Calculated properties

r²SCAN+rVV10 shifted to the HSE06 gap run on Cs2AgBaBr5 in Cmc21 finished: direct absorption onset at α = 1 μm⁻¹ = 4.19 eV, calculated onset energy in excess of the band gap Eg = 0.16 eV, direct absorption onset at α = 10 μm⁻¹ = 5.97 eV, α at 589 nm (direct transitions only) = 0.00 per μm, photovoltaic efficiency limit of a 0.5 μm film from direct optical transitions = 0.0 %
RPA@r²SCAN run on AgAlSe2 (silver aluminum selenide) in P-4m2 finished: ΔE vs. I-42d order = 35.63 meV per atom
r²SCAN+rVV10 run on ordered GeTe0.25Se0.75 in R3m finished: pressure dependence ∂νi/∂P of the highest-frequency vibration = -8.3 cm-1/GPa, mode Grüneisen parameter γ(ω_max) = -1.43, minimum Grüneisen coefficient of vibrational modes with wavenumbers of at least 50 cm-1 = -1.7, bulk modulus B = 32 GPa [expt.: GeTe0.25Se0.75 (alloy, P63mc): bulk modulus = 20 GPa (synchrotron powder XRD in a diamond anvil cell)]
r²SCAN+U run on CuAuCrO5 in Cmme finished: E_form = -1.0 eV per atom
r2SCAN run on YRh2Sn in Fm-3m finished: CIELAB lightness L* = 70, CIELAB a* = 6, CIE 1976 b* coordinate = -5, metric chroma C*ab = 7
HSE06 run on Y2O2(CO3) (yttrium oxycarbonate) in Cmcm finished: electronic dielectric constant = 3.32, refractive index (RI) = 1.82, birefringence δ = 0.106, optical reflectivity at photon energies below Eg = 0.085, αel = 10.1 Å³ per formula unit
r2SCAN run on YPdGa4 in Cmcm finished: number of 4d electrons per yttrium atom in filled states = 2.2, Y 4d-band center vs. EF (occupied states) = -2.80 eV, number of 4d electrons per palladium atom in filled states = 9.2, Pd 4d-band center vs. EF (occupied states) = -4.19 eV, number of 4s electrons per gallium atom in filled states = 1.1, Ga 4s-band center vs. EF (occupied states) = -6.59 eV
r2SCAN run on TiV5Mn4 in P4/mmm finished: number of 3d electrons per titanium atom in filled states = 3.0, Ti 3d-band center vs. EF (occupied states) = -1.33 eV, number of 3d electrons per vanadium atom in filled states = 3.9, V 3d-band center vs. EF (occupied states) = -1.77 eV, number of 3d electrons per manganese atom in filled states = 5.8, Mn 3d-band center vs. EF (occupied states) = -2.41 eV
r2SCAN run on Hf4CN3 in R-3m, H interstitial finished: H–host binding energy for a single guest atom = -1.40 eV, effective volume of one added hydrogen atom = 3.3 Å3, M_tot(host cell + one H atom) − M_tot(host cell) = 0.00 μ_B
r2SCAN run on TiPd2Cu in Pmmn finished: Ti-site Vzz = 2.14 ×10²¹ V/m², asymmetry parameter η of the Ti EFG tensor = 0.20, Ti quadrupolar coupling magnitude = 12.8 MHz, highest Ti NQR frequency = 2.73 MHz, Pd-site Vzz = -2.95 ×10²¹ V/m², asymmetry parameter η of the Pd EFG tensor = 0.49
r2SCAN run on RbNbTeO6 in Imma finished: number of 4p electrons per rubidium atom in filled states = 6.0, occupied Rb 4p band centre relative to the VBM = -8.70 eV, number of 4d electrons per niobium atom in filled states = 2.5, occupied Nb 4d band centre relative to the VBM = -3.46 eV, number of 5s electrons per tellurium atom in filled states = 0.6, occupied Te 5s band centre relative to the VBM = -9.58 eV
r2SCAN run on In3Al3NP5 in P3m1, +1% strain applied along the [1-100] axis (remark: without LO-TO splitting) finished: highest optical phonon frequency at Γ = 523 1/cm
SevenNet-0+D3(BJ) (machine-learned potential) run on SbSeCl in R-3m, two-dimensional (2D) nanosheet, 2-layer slab finished: cleavage energy = 0.3 J m-2
r²SCAN+U run on Ni5Ti(PO4)6 in R3 finished: density of states at the Fermi level = 0.18 per eV per atom
r2SCAN run on La3VO7 in Cm finished: K0 = 117 GPa
PBEsol run on C4H12I4N2 in P-1, under an applied pressure of 6 GPa finished: calculated bandgap energy = 1.5 eV